Simulation summary

| formula | space group | system | measured | theory | result |
|---|---|---|---|---|---|
| Sc2Pd9Au | P4/mmm | - | - | r²SCAN | principal component of the electric field gradient at the scandium site -0.28 ×10²¹ V/m²; scandium electric field gradient (EFG) asymmetry parameter 0.00; Sc quadrupolar coupling magnitude 1.50 MHz; highest-frequency Sc NQR line 0.320 MHz |
| BaS6Y4 | Cmcm | (001)-oriented surface, terminated by half a plane of BaS, with S beneath | - | r²SCAN | surface energy 0.69 J/m² |
| NpO3Rb2 | Cmc21 | - | - | r²SCAN | valence-band effective DOS at 300 K 6.6e+20 per cm³; separation of the two highest valence bands in the VBM spin channel 0.34 eV; depth of the opposite-spin valence-band top below the VBM 2.31 eV |
| Li2PdO2 (011) deposited on MgMoN2 (0001) | - | - | - | r2SCAN+rVV10 with HSE06 band edges | valence band lineup (film measured from the substrate) -2.76 eV; conduction band lineup (film measured from the substrate) -0.79 eV |
| SSeTe2Zn4 | Cm | - | - | SG4 | orientationally averaged effective hole mass (harmonic average) 0.259 m_e |
| RbSb | P212121 | - | volume 42.17 Å³/atom (diffraction) | PBE+D3 | volume 41.6 A^3/atom |
| CuO6Sr2Ta | I4/m | - | - | r2SCAN+U | volume 12.5 A^3/atom |
| BaMgRhZn2 | P4/mmm | - | - | r²SCAN | principal component of the electric field gradient at the barium site -1.22 ×10²¹ V/m²; barium electric field gradient (EFG) asymmetry parameter 0.00; Ba quadrupolar coupling magnitude 6.98 MHz; highest-frequency Ba NQR line 3.49 MHz; principal component of the electric field gradient at the magnesium site -3.59 ×10²¹ V/m²; magnesium electric field gradient (EFG) asymmetry parameter 0.00 |